Calculated properties

Task: estimate the r2SCAN+rVV10 result for BaPtTe2 in Cmcm, #63.
Answer: elastic shear modulus 15 GPa and E 38 GPa

Task: estimate the r2SCAN+U+rVV10 result for Cr(NH3)2HP2O7·3H2O in P-1.
Answer: elastic shear modulus 13.9 GPa, E 35.2 GPa, Poisson's ratio 0.27, calculated density 2.15 g/cc, B 24.1 GPa and universal anisotropy factor AU 1.2

Task: estimate the r2SCAN result for SrMnCuAs2 in I-4m2, #119.
Answer: elastic shear modulus 26.0 GPa, E 68.0 GPa, Poisson's ratio 0.31, calculated density 5.74 g/cc, B 58.5 GPa and universal anisotropy factor AU 0.78

Q: What does r2SCAN give for CsCl-type ZrOs?
A: The elastic shear modulus is 111 GPa and the E is 284 GPa.

Task: estimate the r2SCAN+rVV10 result for C12H12AgN3O3S in P-1.
Answer: elastic shear modulus 5.5 GPa, E 14.7 GPa, Poisson's ratio 0.33, calculated density 1.98 g/cc, B 13.1 GPa and universal anisotropy factor AU 2.3

Q: What does r2SCAN give for wurtzite GaP in P6_3mc, #186?
A: The elastic shear modulus is 57 GPa and the E is 141 GPa.
When GaP (F-43m) is measured, the shear modulus is 55.3 GPa (isotropic average of measured elastic constants) and the Young's modulus is 142 GPa.

Task: estimate the r2SCAN result for Rh4PdAl5 in P4/mmm, #123.
Answer: elastic shear modulus 99.7 GPa, E 257 GPa, Poisson's ratio 0.29, calculated density 8.07 g/cc, B 203 GPa and universal anisotropy factor AU 0.30

Task: estimate the r2SCAN result for Y3Rh2Ge4 in C2/m, #12.
Answer: elastic shear modulus 54.8 GPa, E 140 GPa, Poisson's ratio 0.28, calculated density 7.13 g/cc, B 106 GPa and universal anisotropy factor AU 0.63

Q: What does r2SCAN give for VFe5Al4 in P4/mmm?
A: The elastic shear modulus is 96.2 GPa, the E is 240 GPa, the Poisson's ratio is 0.25, the calculated density is 5.88 g/cc, the B is 158 GPa and the universal anisotropy factor AU is 0.40.

Task: estimate the r2SCAN result for KCr5Se8 in C2/m.
Answer: elastic shear modulus 30.4 GPa, E 76.2 GPa, Poisson's ratio 0.25, calculated density 5.05 g/cc, B 49.7 GPa and universal anisotropy factor AU 0.42

Task: estimate the r2SCAN+U result for NiCoO3 in P-1, #2.
Answer: elastic shear modulus 109 GPa, E 278 GPa, Poisson's ratio 0.28, calculated density 6.02 g/cc, B 206 GPa and universal anisotropy factor AU 0.05

Q: What does r2SCAN give for Ti2Si3 in Fmmm, #69?
A: The elastic shear modulus is 103 GPa, the E is 247 GPa, the Poisson's ratio is 0.20, the calculated density is 4.08 g/cc, the B is 136 GPa and the universal anisotropy factor AU is 0.24.

Q: What does r2SCAN give for Li2ZnGeO4 in Pc, #7?
A: The elastic shear modulus is 45.3 GPa, the E is 117 GPa, the Poisson's ratio is 0.29, the calculated density is 4.16 g/cc, the B is 90.4 GPa and the universal anisotropy factor AU is 0.08.

Q: What does r2SCAN give for Co3Ir in I4/mmm, #139?
A: The elastic shear modulus is 108 GPa, the E is 280 GPa, the Poisson's ratio is 0.30, the calculated density is 12.8 g/cc, the B is 231 GPa and the universal anisotropy factor AU is 0.95.

Q: What does r2SCAN give for AgZnAsO4 in I-4, #82?
A: The elastic shear modulus is 15.3 GPa, the E is 41.4 GPa, the Poisson's ratio is 0.35, the calculated density is 5.08 g/cc, the B is 39.2 GPa and the universal anisotropy factor AU is 1.9.

Task: estimate the r2SCAN result for ErCoSi2 in Cmcm.
Answer: elastic shear modulus 64.6 GPa, E 168 GPa, Poisson's ratio 0.30, calculated density 7.45 g/cc, B 136 GPa and universal anisotropy factor AU 0.21